At the r2SCAN+U level, sodium manganese dioxide (NaMnO2) (No. 8) shows a bulk modulus B_0 of 101 GPa.
At the r2SCAN, fully quasi-harmonic level, strontium hydride fluoride (SrHF) (No. 189) shows a r2SCAN full-QHA average linear CTE at room temperature of 29.1 10⁻⁶/K.
According to r2SCAN+rVV10, Ge5O12Pb2 (No. 148) has a shear modulus of elasticity of 26.3 GPa and an E-modulus of 67.5 GPa.
According to DFT-PBE, Pt2Rh (No. 62) has a theoretical density of 18.05 g/cm^3, a ΔE vs. competing phases of 9 meV per atom, a cohesive energy of 5.60 eV per atom and a DOS at the Fermi level of 2.06 per eV per atom.
At the DFT-r2SCAN level, Cr2H13Li5 (No. 12) shows a theoretical density of 1.60 g/cm^3, a ΔE vs. competing phases of 39 meV per atom and a cohesive energy of 2.50 eV per atom.
At the DFT (LDA) level, Cr3Si-type Nb3Si shows an average volume per atom of 15.9 Å3/atom. Experiment gives Nb3Si (Pm-3m) a volume of 18.79 Å³/atom (diffraction).
At the r2SCAN+U level, MnO4Sn (No. 14) shows an average volume per atom of 10.7 Å3/atom.
At the r2SCAN+U, harmonic level, layered LCO (No. 166) shows a lowest q = 0 optical phonon wavenumber at the r2SCAN+U level (negative for an unstable mode) of 249 cm^-1, a highest zone-centre mode frequency from r²SCAN+U, neglecting LO–TO splitting of 616 cm^-1, a r2SCAN+U frequency of the lowest cell-doubling zone-boundary phonon (imaginary modes listed as negative) of 88 cm^-1, a r2SCAN+U most negative phonon frequency (0 if no imaginary modes) of 0 cm^-1, an upper limit of the r²SCAN+U phonon spectrum of 712 cm^-1 and a r²SCAN+U mean phonon frequency ⟨ω⟩ of 434 cm^-1. Experimentally, LiCoO2 (R-3m) has a highest zone-centre phonon of 595 cm⁻¹ (rhombohedral layered, Raman spectroscopy).
At the r2SCAN, static, by perturbation theory level, KAlTiO4 (P63) shows a zero-frequency NLO coefficient d for co-polarized fields, maximized over direction of 4.42 pm/V and a static powder SHG coefficient of 2.28 pm/V.
According to r2SCAN+rVV10, I3NaY (No. 182) has a plasma energy (minimum over polarisation directions) of 0.87 eV and an integrated solar absorptance A_sol of an optically flat surface of 78 %.
According to PET-OMAD, quasi-harmonic to first order, on a structure that the potential relaxed and DFT didn't, Cu2In3Sn (No. 42) has an orientationally averaged coefficient of linear thermal expansion α at room temperature from a machine-learned interatomic potential of 25.8 10⁻⁶/K, an α_a(300 K) from a machine-learned interatomic potential of 20.7 10⁻⁶/K, a MLIP-predicted axial thermal expansion coefficient α_b at room temperature of 31.2 10⁻⁶/K and a coefficient of linear thermal expansion parallel to c at room temperature (machine learning force field) of 25.6 10⁻⁶/K.
At the DFT-PBE level, double perovskite Sr2AlTaO6 (Fm-3m) shows a computed smallest valence-to-conduction band separation at the same k-point of 3.66 eV.
According to HSE06@PBE, GeI3Tl (No. 221) has a computed direct gap E_g,dir of 0.584 eV.
At the PET-OMat-S (machine-learned potential) level, GePd2Si (No. 11) ((001) biaxial strain, ε = +2.4%) shows a strain energy of 9.312 meV per atom and a direction-averaged in-plane stress σ_ip (positive for tension) of 3.770 GPa.
According to DFT-r2SCAN, Ba2MnTaO6 (I4/mmm) has a total magnetic moment per atom of 0.00 Bohr magnetons per atom.
According to DFT-r2SCAN, F4Li2Sr (No. 97) has a ΔE_f of -3.50 eV per atom.
At the PBE+D3(BJ) level, a two-dimensional crystal of SSeW (No. 8) (1-layer slab) shows a cleaving energy of 0.60 J/m2.
According to r2SCAN+rVV10, CrCs4OsP4 (No. 12) has a ΔE_f of -0.48 eV per atom.
According to DFT-r2SCAN, MgRhGa (P4/nmm) has an incompressibility of 88 GPa, a shear modulus of elasticity of 37 GPa and an E-modulus of 97 GPa.
At the DFT-r2SCAN level, PbBiO(PO4) (C2/m) shows a theoretical density of 7.62 g/cm^3, a ΔE vs. competing phases of 15 meV per atom and a cohesive energy of 4.73 eV per atom.
At the PBEsol+DMFT at 600 K with a fixed double counting level, NbCo2Pt (P4/mmm) (double counting: fixed, kelvin: 600) shows a DMFT magnetic-ion character of the band-edge states (lesser of the two edge values, 0 if there is no gap or a broad band defines it) of 0.0 %.
According to r2SCAN+rVV10, BP2 (Cmc21) has a theoretical density of 2.79 g/cm^3, a ΔE vs. competing phases of 40 meV per atom and a cohesive energy of 4.75 eV per atom.
According to DFT-r2SCAN, CuO2Rh (No. 194) has a total magnetic moment per atom of 0.00 Bohr magnetons per atom.
According to r2SCAN+rVV10, the (111) surface plane of cadmium orthosilicate (Cd2SiO4) (No. 70) has an E_vac − E_VBM (semilocal DFT) of 5.61 eV and a surface electron affinity χ from a semilocal functional of 3.44 eV.
At the DFT-r2SCAN level, Al2Ga2IrRe (No. 22) shows a total magnetic moment per atom of 0.00 Bohr magnetons per atom.
According to DFT-PBEsol, NbRe2 (No. 164) has a room-temperature resistivity of 15.7 μΩ-cm.
According to DFT-r2SCAN, rubidium tetrafluoroborate (RbBF4) (No. 125) has an average volume per atom of 15.4 Å3/atom. When RbBF4 (Pnma) is measured, the volume is 15.61 Å³/atom (diffraction).
At the DFT (LDA) level, ZrHfN2 (P-6m2) shows an average volume per atom of 11.3 Å3/atom.
According to r2SCAN+rVV10, Br2MgO2Sr2 (No. 139) has a theoretical density of 4.75 g/cm^3, a ΔE vs. competing phases of 37 meV per atom and a cohesive energy of 4.82 eV per atom.
At the DFT-r2SCAN level, LuPdPb (P63mc) shows a theoretical density of 12.04 g/cm^3, a ΔE vs. competing phases of 53 meV per atom, a cohesive energy of 4.43 eV per atom and a DOS at the Fermi level of 0.67 per eV per atom.
According to DFT-PBEsol, Al2Ti3W3 (No. 155) has an average volume per atom of 15.5 Å3/atom.
At the DFT-r2SCAN level, B2Mg2MnRh5 (No. 127) shows an average volume per atom of 12.8 Å3/atom.